Computed values

Task: estimate the r2SCAN+rVV10 shifted to the HSE06 gap result for Rb2CaCe2Se6 [#12].
Answer: n(589 nm, E ⊥ ab) 2.39, nb(589 nm) 3.01 and refractive index along the a axis at 589 nm 3.02

Q: What does r2SCAN meta-GGA give for NASICON-type AgZr2(PO4)3?
A: The density ρ is 3.68 g/cm^3.

Task: estimate the r2SCAN meta-GGA result for Y5NiGa2 [#55].
Answer: reflectance (λ = 450 nm) 45 %, reflectance (λ = 550 nm) 49 %, reflectance (λ = 633 nm) 55 % and reflectance (λ = 650 nm) 56 %

Task: estimate the vdW-DF3-opt1 result for a (100)-oriented BaZrIr surface [#129] (t_film = 7.0 Å).
Answer: mean density of states in a window of roughly ±0.2 eV centred on EF 1.548 states/eV per atom

Q: What does r2SCAN meta-GGA give for Mg4NiAg2 [#166]?
A: The reflectance (λ = 450 nm) is 66 %, the reflectance (λ = 550 nm) is 64 %, the reflectance (λ = 633 nm) is 69 % and the reflectance (λ = 650 nm) is 70 %.

Task: estimate the r2SCAN + spin-orbit coupling result for n-type carriers in MgGaAlTe4 [#82].
Answer: Seebeck coefficient at 600 K and a carrier concentration of 1e+18 cm⁻³ -461 μV K⁻¹, Seebeck coefficient at 600 K and a carrier concentration of 1e+19 cm⁻³ -267 μV K⁻¹, Seebeck coefficient at 600 K and a carrier concentration of 1e+20 cm⁻³ -109 μV K⁻¹ and Seebeck coefficient at 600 K and a carrier concentration of 1e+21 cm⁻³ -67 μV K⁻¹

Task: estimate the DFT-LDA result for BaCdO2 [P4/nmm] (remark: doubtful).
Answer: direction-averaged hole mass mh (harmonic mean) 1.044 m_0

Q: What does DFT (PBEsol) give for a neutral La-site vacancy (VLa) (17-fold site) in Mg4La2RhAg [#38] (32-atom supercell)?
A: The mean density of states in a window of roughly ±0.4 eV centred on EF is 0.634 states/eV per atom.

Task: estimate the r2SCAN+rVV10 shifted to the HSE06 gap result for K2CdBiH [#11].
Answer: refractive index at 589 nm in a direction 37° from the a axis 3.00, principal refractive index at 589 nm (axis inclined 19° to c) 3.69 and nb(589 nm) 4.45

Q: What does HSE06 hybrid DFT give for Co3CuAl4 [P3m1] (remark: doubtful: it includes the strain energy of another functional's geometry)?
A: The formation energy per atom is -0.07 eV/atom.

Task: estimate the r2SCAN meta-GGA result for PtZn2In [#194].
Answer: per-atom electron population of the occupied Pt(5d) states 9.2, DOS-weighted average of E − EF over occupied Pt 5d states -3.73 eV, per-atom electron population of the occupied Zn(3d) states 10, DOS-weighted average of E − EF over occupied Zn 3d states -7.55 eV, per-atom electron population of the occupied In(5s) states 1.4 and DOS-weighted average of E − EF over occupied In 5s states -6.25 eV

Task: estimate the DFT (PBEsol) result for SrSbBiO6 [#149] (-3% uniaxial deformation along [11-20]).
Answer: E_strain 5.431 meV atom⁻¹ and σ (uniaxial, tension positive) -3.661 GPa

Q: What does r2SCAN+rVV10 give for C4H2CdN2O2 [C2/c]?
A: The mean atomic volume is 10.3 A^3/atom.
Experimentally, C4H2CdN2O2 (C2/c) has a volume of 10.46 Å³/atom (100 K, diffraction).

Q: What does r2SCAN meta-GGA give for Gd2Mn3Sb4S12 [P-1]?
A: The average electron effective mass is 0.69 m_0.

Task: estimate the HSE06 hybrid DFT result for CuAgCdGeSTe3 [P1].
Answer: density ρ 5.711 g/cm^3, mean NN distance 2.480 Å, mean bond length at the Cu site for 4-fold coordination 2.532 Å and mean bond length at the Ag site for 4-fold coordination 2.722 Å

Task: estimate the r2SCAN meta-GGA result for Nb2V4Si3C3 [#15].
Answer: average QTAIM atomic volume of Nb 12.6 Å³, average QTAIM atomic volume of V 8.8 Å³, average QTAIM atomic volume of Si 17.1 Å³ and average QTAIM atomic volume of C 10.6 Å³

Q: What does r2SCAN shifted to the HSE06 gap give for Fr2Al2Sb2O7 [#164]?
A: The refractive index in the long-wavelength limit is 1.78, the optical dielectric constant is 3.17, the index of refraction at 589 nm is 1.82, the Δn(λ → ∞) is 0.055, the Δn(589 nm) is 0.065 and the Abbe number is 29.

Task: estimate the r2SCAN meta-GGA result for Pt3CuZn4 [#139].
Answer: shear modulus 63 GPa and tensile modulus 170 GPa

Q: What does r2SCAN+rVV10 give for AgTe [C2/m]?
A: The C11 is 89.1 GPa, the C12 is 30.5 GPa, the C13 is 25.7 GPa, the C22 is 117 GPa, the C23 is 11.8 GPa and the C33 is 45.8 GPa.

Task: estimate the HSE06 hybrid DFT result for Cs3SmF6 [#12] (remark: 4f levels left out).
Answer: computed minimum direct band gap 8.02 eV

Q: What does HSE06 hybrid DFT give for NiInSn [#139]?
A: The lowest zone-center optical phonon frequency (negative if imaginary) is 65.37 cm-1.

Task: estimate the r2SCAN+rVV10 result for ScPSe3S [#2].
Answer: EFG Vzz (S) 17.4 ×10²¹ V/m², (Vxx − Vyy)/Vzz at the S site 0.14, abs(CQ) for S 29.2 MHz and frequency of the uppermost S NQR line 14.6 MHz

Q: What does r2SCAN+rVV10 give for RbLaGe2Cl8 [#2]?
A: The average electron effective mass is 3.00 m_0.

Task: estimate the r2SCAN+rVV10 result for C16H17ClN4OS [#2].
Answer: shortest H–N bond length 1.03 Å, shortest C–H bond length 1.08 Å, shortest C–N bond length 1.16 Å, shortest C–O bond length 1.25 Å, shortest C–C distance 1.38 Å and shortest C–S bond length 1.69 Å

Q: What does r2SCAN+rVV10 give for PbTcO4Br [#12]?
A: The electron DOS effective mass is 4.2 m_0, the CB effective density of states at 300 K is 2.1e+20 per cm³, the splitting between the lowest and second-lowest conduction bands is 0.14 eV, the hole effective mass is 2.0 m_0, the hole density-of-states effective mass is 9.3 m_0 and the Nv at 300 K is 7.1e+20 per cm³.

Task: estimate the HSEsol result for a neutral Ni-site vacancy (VNi) (site 2 of 3) in TaNi7 [#187] (24-atom supercell).
Answer: mean density of states in a window of roughly ±0.4 eV centred on EF 0.673 states/eV per atom

Task: estimate the r2SCAN-L result for B2Al2NP3 [P3m1] (+1% uniaxial strain along [11-20]).
Answer: mean density of states in a window of roughly ±0.2 eV centred on EF 0.031 states/eV per atom

Task: estimate the r2SCAN meta-GGA result for Sr2Pd2In3 [C2/m].
Answer: C11 70.8 GPa, C12 40.3 GPa, C13 30.4 GPa, C22 96.9 GPa, C23 56.3 GPa and C33 98.4 GPa

Q: What does r2SCAN meta-GGA give for P4O7S [#2]?
A: The bulk modulus K is 6 GPa.

Task: estimate the AM05 result for CoGaAl [#131].
Answer: computed bandgap energy 0.00 eV

Task: estimate the r2SCAN meta-GGA result for GeAs2O7 [#2] (at T = 600 K).
Answer: median group velocity vg of the heat carriers in the direction of maximum thermal conductivity 2.7 km/s and median heat-carrier lifetime in the most thermally conductive direction 5.1 ps

Q: What does r2SCAN meta-GGA give for LaCu5Si3 [Cmcm]?
A: The plasma energy is 3.72 eV, the rms band velocity at the Fermi level is 4.58 ×10⁵ m/s, the electrical resistivity times electron MFP is 17.9 ×10⁻¹⁶ Ω m², the minimum unscreened plasma frequency is 2.89 eV, the max. plasma freq. is 4.79 eV and the best-axis ρλ is 12.3 ×10⁻¹⁶ Ω m².